Simulation summary

| crystal | space group | system | lab value | theory | formation enthalpy [eV/atom] |
|---|---|---|---|---|---|
| Mo2O6W | P4_2/mnm, No. 136 | - | - | DFT (r2SCAN) | -2.05 |
| Cs2PbSe4Zn2 | C2/m, No. 12 | - | - | r2SCAN+rVV10 | -1.03 |
| Pd4Y11Zn9 | Cmmm, No. 65 | - | - | DFT (r2SCAN) | -0.55 |
| Ba2NbO6Tl | Fm-3m, No. 225 | - | - | hybrid DFT (HSE06) | -2.40 |
| AgCuZr2 | Pmma, No. 51 | - | - | DFT (r2SCAN) | -0.09 |
| silver indium disulfide | R-3m, No. 166 | - | - | PET-OMat-S (machine-learned potential) | -0.36 |
| CaSn3S4 | Cmmm | - | - | DFT (r2SCAN) | -0.89 |
| Cs2F6Po | P-3m1, No. 164 | - | - | DFT (r2SCAN) | -2.73 |
| CrMo6V2 | P-3m1, No. 164 | - | - | DFT (r2SCAN) | -0.02 |
| MgHf3Mo | P3 | - | - | DFT (r2SCAN) | -0.03 |
| Br5NbRb2S | I4mm, No. 107 | - | - | r2SCAN+rVV10 | -1.50 |
| AcBi4In4Sr | P-3m1, No. 164 | - | - | r2SCAN+rVV10 | -0.42 |
| TbCuB5O10 | Ibam | - | - | DFT (r2SCAN) | -2.60 |
| BaAg5Al2 | Immm | - | - | DFT (r2SCAN) | -0.11 |
| Cu2GeMnO4 | C222, No. 21 | - | - | r2SCAN+U | -1.37 |
| rock-salt calcium monoselenide | - | - | formation enthalpy = -88 kcal/mol (298 K) | DFT (r2SCAN) | -2.33 |
| LiAlO2 | P41212 | - | formation enthalpy = -1190 kJ/mol (298 K, Kubaschewski's thermochemical tables) | r2SCANh | -2.98 |
| Nb2Ta2W3 | R-3m, No. 166 | - | - | r2SCAN+SOC | -0.04 |
| CeCl6SrTl | P-31c, No. 163 | - | - | r2SCAN+U | -2.37 |
| Hf3Zr3FeSe2 | P31m | 2 + 2 superlattice | - | r2SCAN+rVV10 | -0.66 |
| Al8PdTi2 | P4/mmm, No. 123 | - | - | WC | -0.41 |
| IO6RbSr2 | R-3, No. 148 | - | - | DFT (PBEsol) | -1.82 |
| ordered FeGa0.25Al0.75 | Pmmm, No. 47 | - | - | DFT (r2SCAN) | -0.22 |
| CoSb3Th5 | P6_3/mcm, No. 193 | - | - | r2SCAN+rVV10 | -0.79 |